vdW-DF3-opt1 run on LaScZn2 (space group Fm-3m) finished: volume = 21.9 Å³/atom
HSEsol run on C15 CsBi₂ finished: volume = 37.1 Å³/atom
MACE-MPA-0 (machine-learned potential) run on AlSbO₄ (aluminium antimonate) (space group P2₁, no. 4) finished: volume = 19.9 Å³/atom
r2SCAN run on Gd25Rh53 (space group R3) finished: volume = 17.7 Å³/atom
optB88-vdW run on LiZnP (space group F-43m) finished: volume = 15.8 Å³/atom; vs observed: volume = 16.08 Å³/atom (diffraction)
PET-OMat-S (machine-learned potential) run on K2NiF4-type dibarium stannate finished: volume = 17.1 Å³/atom; vs observed: volume = 16.17 Å³/atom (diffraction)
r2SCAN+rVV10 run on C10H11FINO2 (space group P-1) finished: volume = 10.1 Å³/atom
optPBE-vdW run on Fe1 Li1 O6 Pb2 (space group R3, no. 146) finished: volume = 12.0 Å³/atom